Simulation summary

* inverse spinel CoFe2O4 [Imma, no. 74]: r2SCAN+rVV10 volume 10.2 Å³/atom
* ordered CdSe0.5Te0.5 [P-4m2, no. 115]: PET-OMAD-S (machine-learned potential) bulk modulus 45 GPa
* Chevrel phase LuMo6S8: r2SCAN width of the hyperbolic range of photon energy 0.00 eV, chroma C* 7, lightness L* 74, redness a* 0.00, yellowness b* 7, least plasma energy over polarisations 0.99 eV
* CaGaN [P4/nmm]: BLYP density of states within about 0.2 eV of the Fermi level 0.148 states/eV per atom
* Rb3AuO [Cmcm, no. 63]: r2SCAN volume 32.2 Å³/atom; vs measured: Rb3AuO (Pm-3m): volume = 33.29 Å³/atom (diffraction)
* SCl6 [I-4]: r2SCAN+D4 volume 29.1 Å³/atom
* ordered Ga0.5Al0.5N [P3m1, no. 156], +2% biaxial strain in the (11-20) plane: r2SCAN hole mass (harmonic mean over directions) 0.578 m_e, energy relative to the unstrained cell 11.25 meV/atom, mean in-plane stress, positive in tension 8.316 GPa
* L10 AuCu, +1.5% biaxial strain in the (001) plane: PET-OMat-S (machine-learned potential) energy relative to the unstrained cell 0.692 meV/atom, mean in-plane stress, positive in tension 0.442 GPa
* Y3MgN [Imma, no. 74]: r2SCAN+rVV10 energy of formation -0.86 eV/atom
* cubic Laves phase LuAl2 [Fd-3m]: PET-OMat-S (machine-learned potential) volume 19.4 Å³/atom
* NaTi2O4 [I-4m2]: r2SCAN (remark: the magnetic order is undecided) largest atomic moment 0.47 μB, magnetisation 0.15 T, size of the spin polarisation at Fermi level 92 %, lead of parallel spins over the best other order 2 meV per magnetic atom
* GaTe, freestanding sheet: r2SCAN+rVV10 calculated smallest direct gap 2.361 eV